C16H15N3O6 in P1 | HSE06 | computed least direct gap: 2.77 eV | computed band gap with spin-orbit coupling: 2.63 eV
Cs3K2CuSb2 in R-3m | r2SCAN+rVV10 | computed least direct gap: 1.72 eV | computed band gap with spin-orbit coupling: 1.54 eV
monoclinic WO3 in P21/c, on the r2SCAN structure | HSE06 with spin-orbit coupling | computed least direct gap: 2.85 eV [expt.: smallest direct gap = 3.5 eV (direct optical gap, photoelectrochemical)]
WOCl4 (tungsten oxytetrachloride) in I4 | B3LYP (remark: it relaxed far from the starting structure) | computed least direct gap: 3.44 eV
Sr2Al2O5 in Ima2 | GW (G₀W₀@r2SCAN) | computed least direct gap: 5.55 eV | quasiparticle weight at valence top: 0.79 | quasiparticle weight at conduction bottom: 0.85 | computed band gap with spin-orbit coupling: 5.55 eV | computed least direct gap with spin-orbit coupling: 5.55 eV
Cs2OsS4 in P21/m | HSE06 | computed least direct gap: 1.43 eV
Ca3Ga2O6 in I4/mmm | HSE06 | computed least direct gap: 4.17 eV | computed band gap with spin-orbit coupling: 3.30 eV
CH7N3O4S in P21/c | HSE06 | computed least direct gap: 7.24 eV | computed band gap with spin-orbit coupling: 7.24 eV
SnGeO4 in I41md | HSE06 | computed least direct gap: 3.01 eV
CsNaTlBr3 in P21/m | r2SCAN+rVV10 | computed least direct gap: 3.92 eV | computed band gap with spin-orbit coupling: 3.33 eV
geikielite (magnesium titanate) in R-3 | r2SCANh | computed least direct gap: 5.04 eV | density: 3.93 g/cm³ | energy above competing phases: -19 meV/atom [expt.: band gap = 3.7 eV (geikielite), density = 4 g/cm³]
LaAt3 in Cmcm | r2SCAN+rVV10 | computed least direct gap: 1.98 eV | computed band gap with spin-orbit coupling: 1.04 eV | computed least direct gap with spin-orbit coupling: 1.35 eV
Cu2InGaTe4 in I-4 | HSE06 | computed least direct gap: 1.21 eV | computed band gap with spin-orbit coupling: 0.95 eV | density: 5.86 g/cm³ | energy above competing phases: 4 meV/atom [expt.: Cu2InGaTe4 (alloy, I-42d): band gap = 1.27 eV (film, optical absorption)]
Fr3CaMn2F9 in P-3m1 | HSE06 | computed least direct gap: 5.95 eV | computed band gap with spin-orbit coupling: 5.95 eV
MgCd3S4 in P-43m | HSE06 | computed least direct gap: 2.65 eV | density: 4.11 g/cm³ | energy above competing phases: 9 meV/atom
MgHg3Te4 in Pmn21 | HSE06 | computed least direct gap: 0.83 eV | computed band gap with spin-orbit coupling: 0.54 eV | computed least direct gap with spin-orbit coupling: 0.54 eV
K2Sn2S5 in C2/c, structure from r2SCAN with the rVV10 vdW correction | HSE06 with spin-orbit coupling | computed least direct gap: 2.62 eV
K2CeAg2Se4 in C2/m | HSE06 | computed least direct gap: 1.38 eV | computed band gap with spin-orbit coupling: 1.01 eV | computed least direct gap with spin-orbit coupling: 1.27 eV
C16H7CuN9 in P-1 | HSE06 | computed least direct gap: 2.65 eV
Sr2InRh3O8 in R3m | HSE06 | computed least direct gap: 2.99 eV | computed band gap with spin-orbit coupling: 2.99 eV
Na2ErYTe4 in P2/m | HSE06 (remark: 4f levels left out) | computed least direct gap: 1.82 eV | computed band gap with spin-orbit coupling: 1.51 eV | computed least direct gap with spin-orbit coupling: 1.51 eV
Ba2BiNbO6 in R-3 | HSE06+D3 | computed least direct gap: 3.10 eV | density: 7.33 g/cm³ | energy above competing phases: 22 meV/atom [expt.: Ba2BiNbO6 (double perovskite, R-3): smallest direct gap = 3.24 eV (film, UV-vis transmission and reflection)]
NbV3O10 in I4/mmm | HSE06 | computed least direct gap: 1.75 eV
MoO3 (molybdenum trioxide) in R3c | HSE06 | computed least direct gap: 3.88 eV [expt.: MoO3 (orthorhombic alpha-MoO3, Pnma): smallest direct gap = 3.2 eV (nanostructure, diffuse reflectance spectroscopy)]
SiSe (silicon monoselenide) in Pnma | HSE06 | computed least direct gap: 0.74 eV
CdNi2TeO6 in R3 | HSE06 | computed least direct gap: 3.01 eV | computed band gap with spin-orbit coupling: 2.88 eV
fredrikssonite (Mg2MnO2(BO3)) | HSE06 | computed least direct gap: 2.92 eV
Li2CaRhF8 in Cmmm | HSE06 | computed least direct gap: 2.36 eV
C10H8B2F2 in P-1 | HSE06 | computed least direct gap: 2.05 eV
Cu2InBS4 in I-4 | HSE06 | computed least direct gap: 2.50 eV | computed band gap with spin-orbit coupling: 2.45 eV | density: 4.47 g/cm³ | energy above competing phases: 23 meV/atom
CeEuV2O8 in I-4m2 | HSE06 | computed least direct gap: 0.18 eV
FeOsSi4 in Cmce | HSE06 | computed least direct gap: 1.30 eV